| formula | space group | case | lab value | functional | result |
|---|---|---|---|---|---|
| Rb2PtCl4 | P4/mmm | - | - | r²SCAN | average volume per atom 32.6 Å³ per atom |
| tetragonal tungsten trioxide | No. 130 | - | WO3 (P21/c): cohesive energy = 2439.8 kJ/mol (standard enthalpy of atomisation at 298 K); WO3 (monoclinic, P21/c): density = 7.2 g/cm³ | r2SCAN+rVV10 | volumetric mass density 7.24 g cm⁻³; E$_{hull}$ (compound itself excluded from the hull) 9 meV/atom; cohesion energy 6.56 eV atom⁻¹ |
| antifluorite sodium sulfide | No. 225 | +3% (110) biaxial strain | - | GW (G0W0@PBE) | calculated minimum direct band gap 4.002 eV |
| octalithium stannate | No. 148 | - | - | PBEsol | lowest optical phonon frequency at Γ (imaginary shown as negative) 194.1 cm-1; average lattice thermal conductivity at 300 K 4.999 W/mK; lattice thermal conductivity perpendicular to the c axis at 300 K 4.740 W/mK; lattice thermal conductivity κ$_L$ along c at 300 K 5.516 W/mK; directionally averaged lattice thermal conductivity at 300 K without isotope scattering 5.031 W/mK |
| BaNi$_2$(PO$_4$)$_2$ | No. 148 | - | volume = 11.98 Å³/atom (173 K, diffraction) | PBE | average volume per atom 12.4 Å³ per atom |
| NaMgPO4·H2O | Pmn21 | - | - | r²SCAN | net spin moment 0.00 Bohr magnetons per atom |
| CsCl-type ruthenium aluminide | - | at a pressure of 5 GPa | RuAl (Pm-3m) at ambient pressure: volume = 13.39 Å³/atom (diffraction) | PBEsol | average volume per atom 12.9 Å³ per atom |
| beta-copper(I) tetraiodomercurate(II) | No. 121 | - | - | HSE06+D3 | net spin moment 0.00 Bohr magnetons per atom |
| LiCdI$_3$ | No. 164 | - | - | r2SCAN+rVV10 | average volume per atom 34.7 Å³ per atom |
| indium monosulfide | No. 194 | 2D sheet, N = 4 layers | - | PBE+D3(BJ) | cleavage energy E$_{cl}$ 0.30 J/m2 |
| GaBP$_2$ | No. 156 | - | - | MS2 | directional harmonic mean hole mass ⟨1/m$_h$*⟩⁻¹ 0.331 m₀ |
| layered lithium niobite | - | -2.4% strain applied along the [0001] axis | - | LDA | calculated minimum direct band gap 1.610 eV |
| rhodium oxyhydroxide | No. 31 | - | - | r²SCAN | average volume per atom 8.2 Å³ per atom |
| ErPt | No. 63 | (110)-oriented surface | - | r²SCAN | specific surface energy 1.46 J/m2 |
| ZrTiRh$_4$Sn$_2$ | No. 123 | - | - | r²SCAN | calculated energy band gap 0.00 eV |
| AlBO3 | I-4m2 | - | AlBO3 (R-3c): volume = 7.91 Å³/atom (diffraction) | PBE | average volume per atom 7.5 Å³ per atom |
| Ge(TeO$_3$)$_2$ | No. 14 | - | - | PBE | volumetric mass density 4.91 g cm⁻³; E$_{hull}$ (compound itself excluded from the hull) -11 meV/atom; cohesion energy 4.23 eV atom⁻¹ |
| AuGeAs | No. 5 | - | - | r²SCAN | enthalpy of formation -0.10 eV atom⁻¹ |
| Pb$_2$PtI$_6$ | No. 12 | - | - | r2SCAN+rVV10 | volumetric mass density 6.75 g cm⁻³; E$_{hull}$ (compound itself excluded from the hull) 11 meV/atom; cohesion energy 2.87 eV atom⁻¹ |
| Li$_5$Mn$_2$P$_4$ | No. 82 | - | - | r²SCAN | maximum atomic magnetic moment μ$_{max}$ 3.55 μB; saturation magnetization 0.42 T; Fermi-level spin polarization magnitude 100 %; min(E$_{non}$-FM) − E$_{FM}$ 48.2 meV per magnetic atom |
| Ti$_2$CSn MAX phase | - | - | - | r²SCAN | enthalpy of formation -0.84 eV atom⁻¹ |
| TaWGe$_4$ | No. 123 | - | - | MACE-MPA-0 (machine-learned potential) | average volume per atom 16.0 Å³ per atom |
| Ba$_2$MgWS$_6$ | No. 225 | - | - | PBEsol | lowest optical phonon frequency at Γ (imaginary shown as negative) -88.04 cm-1 |
| BaAuInSb | No. 63 | - | - | r2SCAN+rVV10 | net spin moment 0.00 Bohr magnetons per atom |